Computed values

Task: estimate the MACE-MPA-0 (machine-learned potential) result for V3CoNi3Si5 (space group R3m).
Answer: G_VRH 48.01 GPa, Hill Young's modulus E_H 129.1 GPa, elastic constant C11 202.2 GPa, elastic constant C12 100.5 GPa, elastic constant C13 111.9 GPa and elastic constant C33 194.8 GPa

Task: estimate the DFT (PBE) result for NdNiAg4In (space group Pnma).
Answer: cell volume per atom 20.0 Å³/atom

Task: estimate the r²SCAN+U result for the (111) surface plane of TcCrOF₅ (space group P2/c, No. 13) (remark: may be polar).
Answer: surface energy per unit area 0.98 J m-2

Task: estimate the r²SCAN+rVV10 result for a film of AuZn(100) on Tl₂BeF₄(001) (remark: this method failed a lab check: work of separation).
Answer: work of separation W_sep 0.546 J m-2

Q: What does DFT (r2SCAN) give for Ti2Cu (space group Cmcm)?
A: The total magnetic moment per atom is 0.00 μ_B/atom.

Task: estimate the DFT (r2SCAN) result for Ir₄NiLa₂P₃ (space group P-4m2, No. 115).
Answer: resistivity–mean free path product along the worst axis 60.0 ×10⁻¹⁶ Ω m² and charge-current spin polarization P_j 43 %

In the lab, AlAg (R-3m) shows a volume of 17.18 Å³/atom (diffraction).
Q: What does DFT (r2SCAN) give for AlAg (space group Pmmn, No. 59)?
A: The cell volume per atom is 16.4 Å³/atom.

Task: estimate the SevenNet-0 (machine-learned potential) result for KLi2BiS4 (space group I-42m).
Answer: lowest optical phonon frequency at Γ (imaginary shown as negative) 62.77 cm^-1

Q: What does hybrid DFT (HSE06) give for V3O4 (space group I41/amd)?
A: The calculated E_gap is 1.43 eV.

Task: estimate the r²SCAN+rVV10 result for Ca₂Sb (space group I4/mmm, No. 139).
Answer: average phonon frequency 133 cm^-1, Debye characteristic temperature from the first moment of the phonon spectrum 255 K, largest gap in the vibrational density of states (VDOS) 0 cm^-1, ZPE 24.7 meV/atom and gravimetric heat capacity at constant volume (298 K) 0.357 kJ/(kg K)

Q: What does r²SCAN+rVV10 give for Ni(001) on MoO3(100) (molybdite structure) (remark: this method failed a lab check: a work of adhesion's change between two substrates)?
A: The work of separation W_sep is 1.55 J m-2, the work of adhesion W_ad (at most 2γ_metal) is 1.55 J m-2 and the angle of contact is 118 deg.

Task: estimate the r²SCAN+rVV10 shifted to the HSE06 gap result for InAgBaP₂ (space group C2/m, No. 12).
Answer: calculated offset of the absorption onset above the band gap 0.28 eV, direct absorption onset at α = 10 μm⁻¹ 2.11 eV, α_direct at λ = 589 nm 9.9 per μm and maximum theoretical PV efficiency for a 0.5-micrometer-thick absorber (direct absorption only) 17.0 %

Task: estimate the hybrid DFT (HSE06) result for Re on Ga's site in amorphous InGaZnO4 (remark: this method missed its lab check; a learned potential made the glass; only 2 of 6 sites gave a value).
Answer: trap level σ over sites (vertical transition -1 → 0, energies from E_v) 0.04 eV

Q: What does DFT-LDA give for PbAuNi₂ (space group P4/mmm, No. 123)?
A: The cell volume per atom is 14.6 Å³/atom.

Q: What does DFT (r2SCAN) give for a neutral S vacancy in monoclinic Cu2SiS3 (space group Cc) (site 4a at 0.37 0.42 0.12, S-rich)?
A: The defect formation energy is 2.37 eV.

Task: estimate the DFT (r2SCAN) result for Ni₇Ge₄ (space group Imm2, No. 44).
Answer: elastic stiffness C11 293 GPa, elastic stiffness C12 102 GPa, elastic stiffness C13 177 GPa, elastic stiffness C22 279 GPa, elastic stiffness C23 101 GPa and elastic stiffness C33 295 GPa